DFT results

Within PBEsol, BaPH (#160) (remark: without LO-TO splitting) is found to have a highest Γ-point phonon frequency of 2099 cm-1.

Within PET-OMat-S+D3(BJ) (machine-learned potential), the potassium calcium cobalt hydride KCaCoH6 (#216) (remark: without LO-TO splitting) is found to have a highest Γ-point phonon frequency of 1804 cm-1.

Within HSE06, intermetallic V2CrFe (#225) (remark: without LO-TO splitting) is found to have a highest Γ-point phonon frequency of 330 cm-1.

Kr (P63/mmc) (at 3 GPa) was studied in r²SCAN+D3(BJ) (remark: without LO-TO splitting), where its highest Γ-point phonon frequency equals 107 cm-1.

intermetallic Ir2CuZn (#12) was studied in PET-OMat-S (machine-learned potential) (remark: without LO-TO splitting), where its highest Γ-point phonon frequency equals 241 cm-1.

Within MACE-MPA-0 (machine-learned potential), InGa2BP4 (#160) (remark: without LO-TO splitting) is found to have a highest Γ-point phonon frequency of 577 cm-1.

Within MACE-MPA-0 (machine-learned potential), intermetallic Mo3Co (#65) (remark: without LO-TO splitting) is found to have a highest Γ-point phonon frequency of 210 cm-1.

Within PBEsol, Rh5Pb3 (Cmmm) (remark: without LO-TO splitting) is found to have a highest Γ-point phonon frequency of 204 cm-1.

Within r2SCAN, HgP2 (Pna21) (-1.5% uniaxial strain along [001]) (remark: without LO-TO splitting) is found to have a highest Γ-point phonon frequency of 466 cm-1.

Within r²SCAN+rVV10, CaGa2Te4 (I-4) (remark: has imaginary modes; without LO-TO splitting) is found to have a highest Γ-point phonon frequency of 221 cm-1.

the lithium uranium oxide Li4UO5 (#87) was studied in r2SCAN (remark: without LO-TO splitting), where its highest Γ-point phonon frequency equals 717 cm-1.

RbScTe2 (P63/mmc) was studied in PBEsol (remark: without LO-TO splitting), where its highest Γ-point phonon frequency equals 243 cm-1.

Rb4CsH5 (R-3m) was studied in r²SCAN+D4 (remark: without LO-TO splitting), where its highest Γ-point phonon frequency equals 759 cm-1.

Within r2SCAN, intermetallic TiMo2 (#63) (remark: without LO-TO splitting) is found to have a highest Γ-point phonon frequency of 284 cm-1.

Na2SeO3 (#14) was studied in r2SCAN (remark: without LO-TO splitting), where its highest Γ-point phonon frequency equals 788 cm-1.

Within PBEsol, BaMgH2O2At2 (Cm) (remark: without LO-TO splitting) is found to have a highest Γ-point phonon frequency of 3536 cm-1.

Within PBEsol, the cobalt platinum nickel silicide Co2PtNiSi2 (#115) (remark: without LO-TO splitting) is found to have a highest Γ-point phonon frequency of 433 cm-1.

Zn3MnS4 (I-42m) was studied in r2SCAN (remark: without LO-TO splitting), where its highest Γ-point phonon frequency equals 333 cm-1.

zinc-blende BeO ((001) in-plane biaxial strain of +3%) was studied in r2SCAN (remark: without LO-TO splitting), where its highest Γ-point phonon frequency equals 663 cm-1. Measurements on unstrained BeO (bromellite, P63mc) find a highest zone-centre phonon of 1097 cm⁻¹ (Raman).

the manganese titanium oxide MnTiO4 (#14) was studied in r²SCAN+U (remark: without LO-TO splitting), where its highest Γ-point phonon frequency equals 797 cm-1.

Within HSE06, intermetallic TaPt (#51) (remark: without LO-TO splitting) is found to have a highest Γ-point phonon frequency of 177 cm-1.

intermetallic VAu2 (#191) was studied in r2SCAN (remark: not the ground state; doubtful; without LO-TO splitting), where its highest Γ-point phonon frequency equals 178 cm-1.

4H-Ag (#194) ((0001) in-plane biaxial strain of -2%) was studied in HSE06 (remark: without LO-TO splitting), where its highest Γ-point phonon frequency equals 151 cm-1.

NbFeIrNi (Pmmm) was studied in PET-OMat-S (machine-learned potential) (remark: without LO-TO splitting), where its highest Γ-point phonon frequency equals 239 cm-1.

Within PBEsol, the lead germanide PbGe7 (#115) (remark: without LO-TO splitting) is found to have a highest Γ-point phonon frequency of 269 cm-1.

Within MACE-MPA-0 (machine-learned potential), the vanadium molybdenum germanide V3Mo3Ge2 (#155) (remark: without LO-TO splitting) is found to have a highest Γ-point phonon frequency of 228 cm-1.

Within r2SCAN, ordered Hf0.5Zr0.5O2 (#125) (remark: has imaginary modes; without LO-TO splitting) is found to have a highest Γ-point phonon frequency of 721 cm-1.

the gadolinium gallium oxide GdGa3O6 (#146) (uniaxially strained by -1.2% along [0001]) was studied in PET-OMat-S (machine-learned potential) (remark: without LO-TO splitting), where its highest Γ-point phonon frequency equals 638 cm-1.

Within PBEsol, ordered Ge0.3Si0.7 (#44) (remark: without LO-TO splitting) is found to have a highest Γ-point phonon frequency of 492 cm-1. Measurements on Ge0.3Si0.7 (alloy, Fd-3m) find a highest zone-centre phonon of 499 cm⁻¹ (film, Raman).

Within PET-MAD-S 1.6 (machine-learned potential), CdInGaTe2S2 (#1) (remark: without LO-TO splitting) is found to have a highest Γ-point phonon frequency of 319 cm-1.

Within r²SCAN+D3(BJ), vacancy-ordered double perovskite Rb2SnCl6 (Fm-3m) (+1% uniaxial strain along [001]) (remark: without LO-TO splitting) is found to have a highest Γ-point phonon frequency of 313 cm-1. When Rb2SnCl6 (Fm-3m) is measured, the highest zone-centre phonon is 318 cm⁻¹ (at room temperature, by Raman spectroscopy, on small crystals).

the cadmium tin oxide CdSnO3 (#12) was studied in r²SCAN+rVV10 (remark: without LO-TO splitting), where its highest Γ-point phonon frequency equals 688 cm-1.